Simulation summary

Hf2CN4 [P-3m1], (10-11) surface, 14.2 Å film by PBEsol → computed E$_{gap}$ 2.62 eV
demicheleite-(I) (bismuth sulfide iodide) [Pnma], r2SCAN+rVV10 optimized structure by HISS → computed E$_{gap}$ 2.76 eV [measured: band gap = 1.59 eV]